{"compound": "Cd2ZnSeTe2 (100)", "space_group": "Cmc2_1", "system": "13.2 Å thick film", "method": "sX-LDA", "calculated band gap [eV]": 1.9}
{"compound": "MgSn", "space_group": "Pmmn", "method": "r²SCAN", "width of the energy range where the principal components of Re ε differ in sign [eV]": 0.00, "average interband contribution to Im(ε) in the 800–2500 nm range": 48}
{"compound": "Zr3RuCu2", "space_group": "P4/mmm", "method": "r²SCAN", "4d-projected local density of states at the Fermi level per eV per zirconium atom": 0.80, "4d-projected local density of states at the Fermi level per eV per ruthenium atom": 0.34, "3d-projected local density of states at the Fermi level per eV per copper atom": 0.14}
{"compound": "α-bismuth triborate", "method": "r²SCAN+D4", "bulk modulus B0 [GPa]": 54, "measured": "bulk modulus 38 GPa (high-pressure powder XRD)"}
{"compound": "PdPt2Te6", "space_group": "P-31m", "method": "r²SCAN+rVV10", "sliding barrier ΔE_slide [meV Å⁻²]": 10.79, "interlayer sliding barrier (at the harder gap if there are two) [meV Å⁻²]": 10.79}
{"compound": "Ca2PbO4 (calcium plumbate)", "space_group": "Pbam", "method": "r²SCAN", "band-gap shift per unit pressure [meV/GPa]": 22.9, "calculated volume deformation potential of the band gap aV [eV]": -2.68, "calculated direct-gap volume deformation potential aV [eV]": -3.61, "bulk modulus −V(∂P/∂V) [GPa]": 117}
{"compound": "CdZnTe2", "space_group": "I-42d", "system": "carriers: electrons", "method": "PBEsol, with the gap widened to HSE06's", "ion-clamped dielectric constant (Eg increased to the HSE06 value)": 7.4, "static dielectric constant ε0 with a scissor correction to the HSE06 gap": 10.5}
{"compound": "Ge2ON2", "space_group": "Cmc2_1", "system": "Ge-on-N antisite, equilibrated with the crystal's decomposition phases", "method": "r²SCAN with HSE06 band edges", "ΔEf(q = 0) with the Fermi energy at the VBM [eV]": 3.59, "ΔEf(q = -1) with the Fermi energy at the VBM [eV]": 5.98}
{"compound": "TaNbPdPt", "space_group": "P4mm", "method": "r²SCAN", "density of states at the Fermi level [per eV per atom]": 0.55}
{"compound": "fluorite-type RaF2 (110) with a tetragonal HgCdTe2 (100) [zincblende (110)] overlayer", "method": "r²SCAN+rVV10", "ideal work of separation [J m⁻²]": 0.46, "shortest interatomic distance across the interface [Å]": 2.33, "dipole-induced potential shift at the interface [eV]": 1.61}
{"compound": "CsK2Ag3Sb2", "space_group": "R-3m", "method": "r²SCAN+rVV10", "B/G": 1.79, "P-wave velocity VP [km/s]": 2.84, "shear wave velocity [km/s]": 1.61, "mean sound velocity vm [km/s]": 1.79, "Debye characteristic temperature [K]": 168, "minimum lattice thermal conductivity κ_min [W/m-K]": 0.34}
{"compound": "Y3Mg3RhAu2", "space_group": "P-62m", "method": "r²SCAN", "Bader partial charge averaged over Y sites [e]": 1.64, "Bader partial charge averaged over Mg sites [e]": 1.38, "Bader partial charge averaged over Rh sites [e]": -3.71, "Bader partial charge averaged over Au sites [e]": -2.68}